Computed values

When CoFeSiO4 (Cc) is calculated with r²SCAN+U, the calculated bandgap energy is 2.32 eV. When NaHF<sub>2</sub> (No. 166) is calculated with GW (G0W0 from r²SCAN), the calculated bandgap energy is 12.73 eV. In experiments on RbI (rock salt, Fm-3m), the band gap is 6.3 eV (mostly low-temperature values). We ran HSE06@PBE on CsCl-type RbI and found that its calculated bandgap energy is 4.48 eV. We ran r2SCAN on ScAl<sub>3</sub> (No. 139) and found that its calculated bandgap energy is 0.00 eV. We ran r2SCAN on MgPt (No. 198) and found that its calculated bandgap energy is 0.00 eV. We ran HSE06 on TaO<sub>2</sub>Br (No. 63) and found that its calculated bandgap energy is 2.80 eV. As measured, BaCu2GeS4 (trigonal) has a band gap of 2.49 eV (single crystal). We ran HSE06 on BaCu<sub>2</sub>GeS<sub>4</sub> (No. 23) and found that its calculated bandgap energy is 1.62 eV. We ran r²SCAN+rVV10 on La<sub>2</sub>Br<sub>2</sub>Cl (No. 12) and found that its calculated bandgap energy is 0.32 eV. We ran r2SCAN on CoPt<sub>2</sub>RuSi<sub>4</sub> (No. 6) (at 1.5 GPa) and found that its calculated bandgap energy is 0.00 eV. When Sr2MgGe2O7 (P-421m) (-0.5% uniaxial strain along [001]) is calculated with r2SCAN, the calculated bandgap energy is 4.32 eV. In the lab, Ti2CGe (P63/mmc) at ambient pressure shows a band gap of 0 eV (a metal, no gap). When MAX-phase Ti<sub>2</sub>CGe (at 3 GPa) is calculated with LDA, the calculated bandgap energy is 0.00 eV. When Th<sub>2</sub>Be<sub>3</sub>Ge (No. 187) is calculated with r2SCAN, the calculated bandgap energy is 0.00 eV.